Experimental results

Ba2Ti2Fe2As4O (intergrowth of BaFe2As2 and BaTi2As2O, I4/mmm, Z = 2) | lab-measured | conventional cell volume 443.7 Å³, or 20.17 Å³ per atom
ThGeO4 (I41/amd, Z = 4, diffraction) | lab-measured | conventional cell volume 341.8 Å³, or 14.24 Å³ per atom
Zr2Co (I4/mcm, Z = 4, diffraction) | lab-measured | conventional cell volume 223.5 Å³, or 18.62 Å³ per atom
HgSe (zincblende, F-43m, 8 atoms per cell, 300 K) | lab-measured | conventional cell volume 225.3 Å³, or 28.16 Å³ per atom
CuPH4O5F (P21/c, 48 atoms per cell, 293 K, diffraction) | lab-measured | conventional cell volume 504.4 Å³, or 10.51 Å³ per atom
SmH9C5N2O8 (C2221, Z = 4, 293 K, diffraction) | lab-measured | conventional cell volume 1086 Å³, or 10.86 Å³ per atom
KSbF6 (P42/mcm, Z = 2, single crystal, single-crystal X-ray diffraction) | lab-measured | conventional cell volume 268.1 Å³, or 16.76 Å³ per atom
Li6HoB3O9 (P21/c, 76 atoms per cell, diffraction) | lab-measured | conventional cell volume 756.9 Å³, or 9.96 Å³ per atom